First-principles data

ScNbW4 in F-43m | DFT (r2SCAN) | elastic constant C11: 332 GPa | elastic constant C12: 171 GPa | elastic constant C44: 110 GPa
Y2RuZnC in P4/mmm, -1% biaxial strain in the (100) plane | PET-OMat-S (machine-learned potential) | V/N: 18.8 Å³/atom
InAu2AsS4 in P1, at 4 GPa | DFT (r2SCAN) | V/N: 21.0 Å³/atom
Ag5Zn3 in Cmmm | DFT (r2SCAN) | reflectance (λ = 450 nm): 70 % | reflectance (λ = 550 nm): 72 % | reflectance (λ = 633 nm): 85 % | reflectance (λ = 650 nm): 87 %
film of Ru (0001) on NbAs (001), lattice match 2 | r²SCAN+rVV10 | closest atomic contact across the interface: 2.52 angstrom
WO2 in Fm-3m | r²SCAN+U (remark: One compound that might be among its lowest competing phases, W8O21 (from the Materials Project, space group Pbam, with 116 atoms in its primitive cell), went uncalculated, so the energy above the hull may be too low) | E_above_hull: 0.0 meV/atom
CuBe2CoO4 in I-4 | Boltzmann equation in r²SCAN+U | relative contribution of phonon coherences to the lattice thermal conductivity at 300 K (BTE, r2SCAN+U): 2.81 % | average phonon linewidth-to-frequency ratio at 300 K from the Boltzmann transport equation with r2SCAN+U: 1.84 %
Sr2TaN3 in Cmc21 | DFT (r2SCAN) | highest polar longitudinal optical phonon frequency: 887 cm^-1
tilasite (CaMg(AsO4)F), Mo_As center | r²SCAN with HSE06 band edges | emission bandwidth at 300 K for hole capture by a center of charge 0: 0.83 eV
La2ZnZrO6 in R-3 | r²SCAN shifted to the HSE06 gap | long-wavelength refractive index: 2.06 | clamped-ion dielectric permittivity ε(∞): 4.23 | 589 nm refractive index: 2.09 | long-wavelength birefringence: 0.091 | birefringence Δn at 589 nm: 0.095 | νd: 42
Y2CSe(10-14) surface in R-3m | r²SCAN+rVV10 | E_surf: 0.97 J m-2
YAu4Zn6 in P-6m2 | DFT (r2SCAN) | ε″ (interband, 3 eV): 8.9 | ε″ (interband, 5 eV): 5.7
CsY2Si2Te2(01-12) surface in P-3m1 | DFT (r2SCAN) | E_surf: 0.39 J m-2
HfS3 in P2_1/m | r²SCAN+rVV10 | cohesive energy including spin-orbit coupling: 5.27 eV per atom
Li4Ho3TmS8 in R-3m | DFT (r2SCAN) | effective mass of electrons: 0.51 m_e
CaTiPt2Al in I-4m2 | DFT (r2SCAN) | density of states at the Fermi level with spin-orbit coupling: 0.73 per eV per atom | cohesive energy including spin-orbit coupling: 5.13 eV per atom
BaAgBi3 in Pmn2_1 | r²SCAN+rVV10 | PDOS(EF) of barium 5d orbitals per eV per atom of Ba: 0.28 | PDOS(EF) of silver 4d orbitals per eV per atom of Ag: 0.062 | PDOS(EF) of bismuth 6s orbitals per eV per atom of Bi: 0.032 | PDOS(EF) of bismuth 6p orbitals per eV per atom of Bi: 0.53
K2AgZnBr5 in Cmc2_1 | r²SCAN+rVV10 shifted to the HSE06 gap | a-axis refractive index at 589 nm: 1.87 | n (E ∥ b, λ = 589 nm): 1.85 | refractive index nc at 589 nm: 1.86
Cs2Ag2TiTe4 in C222 | r²SCAN+rVV10 | magnitude of the Ti quadrupole coupling constant: 6.48 MHz | highest nuclear quadrupole resonance frequency of titanium: 1.39 MHz | electric field gradient Vzz at Te: 12.7 ×10²¹ V/m² | η of the EFG at Te: 0.75
YMgPt2Ga2 in P-3m1 | DFT (r2SCAN) | Ga 4p orbital occupancy per atom: 2.5 | occupied Ga 4p band centre relative to EF: -3.32 eV
Hf2AlC MAX phase in P63/mmc | DFT (PBEsol) | V/N: 16.3 Å³/atom
HfSi3 in Pmma | DFT (r2SCAN) | V/N: 18.5 Å³/atom
Be2PoTe in I-42d | HSE06+D3 | formation enthalpy: -0.28 eV per atom
CaZn2Ga3 in P6/mmm | DFT (r2SCAN) | magnitude of the Zn quadrupole coupling constant: 10.2 MHz | highest nuclear quadrupole resonance frequency of zinc: 3.07 MHz | electric field gradient Vzz at Ga: -2.59 ×10²¹ V/m² | η of the EFG at Ga: 0.79 | magnitude of the Ga quadrupole coupling constant: 10.7 MHz | highest nuclear quadrupole resonance frequency of gallium: 5.87 MHz
C16H12K2N4O22U in P-1 | r²SCAN+U | elastic constant C44: 14.5 GPa | elastic constant C55: 10.0 GPa | elastic constant C66: 8.7 GPa | elastic constant C14: 1.5 GPa | elastic constant C15: 0.7 GPa | elastic constant C16: -0.7 GPa
NdCu2Si2 in I4/mmm | DFT (r2SCAN) | modulus of rigidity (G): 80.0 GPa | Young's modulus of elasticity: 196 GPa | Poisson's coefficient ν: 0.23 | density: 6.65 g/cm3 | bulk modulus B: 120 GPa | universal anisotropy: 0.16
TaNb2Mo5 in I4/mmm | DFT (r2SCAN) | Re εr at 633 nm wavelength: -3.0 | imaginary part of the relative permittivity at 633 nm: 22
Sc2PtIn8 in P4/mmm | DFT (r2SCAN) | elastic constant C11: 118 GPa | elastic constant C12: 44.3 GPa | elastic constant C13: 56.2 GPa | elastic constant C33: 111 GPa | elastic constant C44: 21.2 GPa | elastic constant C66: 20.7 GPa
KBa2MnCl8 in P-1 | r²SCAN+U+rVV10 | net spin moment: 0.33 μB per atom
ZnH2(310) surface in P4_2/mnm | DFT (r2SCAN) (remark: perhaps lowered by a distortion) | E_surf: 0.33 J m-2
LaCu3S3 in P-31m | DFT (r2SCAN) | modulus of rigidity (G): 32.7 GPa | Young's modulus of elasticity: 86.6 GPa | Poisson's coefficient ν: 0.32 | density: 5.37 g/cm3 | bulk modulus B: 81.2 GPa | universal anisotropy: 1.0
CrAg3Te4 in P-43m | hybrid DFT (HSE06) | net spin moment: 0.13 μB per atom